DFT results

Within PET-OMat-S (machine-learned potential), HfSiC2 [P3m1] is found to have a modulus of rigidity (Hill average) of 52.41 GPa, a modulus of elasticity (Hill average) of 141.9 GPa, an elastic stiffness constant C11 of 274.9 GPa, an elastic stiffness constant C12 of 95.89 GPa, an elastic stiffness constant C13 of 93.63 GPa and an elastic stiffness constant C33 of 346.4 GPa.

The (110) surface of PdPtAg [Imm2] was studied in r²SCAN, where its γ_surf equals 1.36 J m⁻².

Within r²SCAN, w-BAs is found to have a calculated density of 5.21 g/cm³ and a cohesive energy (E_coh) of 4.62 eV atom⁻¹. Experiment gives BAs (F-43m) a density of 5.22 g/cm³.

FeCrO3(PO4) [P1] was studied in r²SCAN+U, where its formation energy from the elements equals -1.92 eV atom⁻¹.

Within r²SCAN, Au1 Ca1 Pd2 [P4/mmm] is found to have a lowest principal value of ρe-ph at 300 K from the r2SCAN functional of 5.08 μΩ-cm, a r2SCAN electrical resistivity anisotropy ratio (max/min) of 1.37, a r2SCAN electron-phonon resistivity at 77 K in the Ziman approximation of 1.17 μΩ-cm, a r2SCAN phonon-limited TCR at 300 K of 0.35 % per K, an electron mean free time in the Drude model at 300 K of 28.8 fs and a r2SCAN plasma frequency of 5.24 eV.

half-Heusler ScNiSb was studied in LDA (remark: doubtful: the gap is so narrow that the bands may be inverted), where its conduction-band effective mass equals 0.80 m_e.

Fe3 Li2 O8 Ru1 [Cc] was studied in r²SCAN+U, where its calculated density equals 4.72 g/cm³ and its formation energy ΔEcp relative to the most competing phases equals 41 meV/atom.

Within PBEsol, InGaO3 II (at 9 GPa) is found to have a lowest q = 0 optical phonon frequency ν_opt (minus sign if imaginary) of 84.12 cm^-1.

Ga1 In2 N3 [P-3m1] was studied in PBEsol, where its calculated density equals 8.206 g/cm³, its mean nearest-neighbour (NN) spacing equals 2.234 Å, its lattice parameter along the a axis equals 3.189 Å, its unit-cell parameter c equals 7.842 Å and its In-site bond length averaged over the 6 nearest neighbours equals 2.302 Å.

Cl1 I4 K1 Na4 [I4/m] was studied in r²SCAN+rVV10, where its calculated density equals 3.44 g/cm³, its formation energy ΔEcp relative to the most competing phases equals 34 meV/atom and its cohesive energy (E_coh) equals 2.87 eV atom⁻¹.

Within rev-vdW-DF2, H4 Sn1 [P-3m1] is found to have a volume of 17.8 Å3/atom.

Within AM05, O3 Sn1 Zn2 [I4/mmm] (remark: doubtful: it includes the strain energy of another functional's geometry) is found to have a formation energy from the elements of -1.12 eV atom⁻¹.

Within r²SCAN0, cubic K2SiF6 [Fm-3m] is found to have a net magnetization of 0.00 μ_B/atom.

zinc blende InP [F-43m] (-0.75% biaxial strain in the (111) plane) was studied in Vashishta (force field), where its elastic strain energy equals 1.191 meV/atom and its average in-plane stress (tensile positive) equals -1.017 GPa.

Within PBEsol, Ge1 Hf2 [I4/mcm] (remark: doubtful: the k-mesh, or the interpolation on it, may be too coarse) is found to have a N(E) within ~0.2 eV of EF of 0.388 states/eV per atom.

Within PBEsol, Co1 Hf2 Ni1 Si2 [R3m] (+0.5% uniaxial strain along [0001]) is found to have a lattice parameter along the a axis of 4.045 Å, a unit-cell parameter c of 19.90 Å, a calculated density of 9.377 g/cm³, a mean nearest-neighbour (NN) spacing of 2.475 Å, a distance from nickel to the closest atom in its first coordination shell of 2.481 Å and a maximum distance from Ni to its first-shell neighbors of 2.503 Å.

Within PET-OMAD-S (machine-learned potential), Be [P63/mmc] is found to have a volume of 7.8 Å3/atom. As measured, it has a volume of 8.11 Å³/atom (diffraction).

Mo3Al8 [C2/m] was studied in PBE, where its calculated density equals 5.01 g/cm³, its formation energy ΔEcp relative to the most competing phases equals -16 meV/atom, its cohesive energy (E_coh) equals 4.54 eV atom⁻¹ and its DOS at the Fermi level equals 0.04 per eV per atom. In experiments on Mo3Al8 (C2/m), the density is 5.049 g/cm³ (monoclinic, phase stable above 1403 K, X-ray).

A two-dimensional structure of ordered GaTe0.5Se0.5 (two layers, turned 180°, Te over a hollow) was studied in r²SCAN+D3(BJ), where its adhesion energy between the two layers equals 0.249 J m⁻².

Within PBEsol, L12 Ni3Ge (at 8 GPa) is found to have a volume of 10.6 Å3/atom.

B1 SrSe (+1.5% uniaxial strain along [001]) was studied in MS2, where its volume equals 31.1 Å3/atom. Experiment gives unstrained SrSe (Fm-3m) a volume of 30.23 Å³/atom (diffraction).

Within PBEsol, SiC: 4H-SiC with 2 C and 1 O added, and 1 Si removed, in charge state −1, structure d1a832 is found to have an E − E_start of -14.68 eV.

Within r²SCAN+rVV10, B1 N1 Zn1 [P-3m1] is found to have a volume of 10.9 Å3/atom.

Po2 Ru1 [Pnnm] was studied in r²SCAN, where its volume equals 26.0 Å3/atom.

Hf1 S4 Sn1 [C2/m] was studied in PBE+D3(BJ), where its N(E) within ~0.4 eV of EF equals 0.100 states/eV per atom.

A sheet of SnSiS2Te2 [Pm] (3 layers) was studied in PBE+D3(BJ), where its energy of cleavage equals 0.41 J m⁻².

Within HSE06, BiMg4AlTe4 [R3m] is found to have a computed smallest direct band-gap energy Eg,dir of 1.22 eV.

Within PBEsol with the coupling to phonons, Cu1 Sc1 Si1 [P63mc] is found to have a linear specific heat coefficient of 1.13 mJ/(mol K²).

Within HSE06, ordered K1.5Na0.5O [Ibam] is found to have a computed VBM–CBM gap of 3.14 eV.

Ga3P2As [I-4m2] was studied in PBEsol, where its compression modulus equals 79 GPa.

Within HSE06@PBE, rutile-type SiO2 (at 8 GPa) is found to have a computed VBM–CBM gap of 7.98 eV. Experiment gives SiO2 (P42/mnm) at ambient pressure an optical gap of 8.75 eV (single crystal, 290 K, optical absorption threshold).

Al3 B1 N4 [P-43m] was studied in LDA, where its formation energy referenced to the F-43m phases of BN and AlN equals 212.7 meV/atom.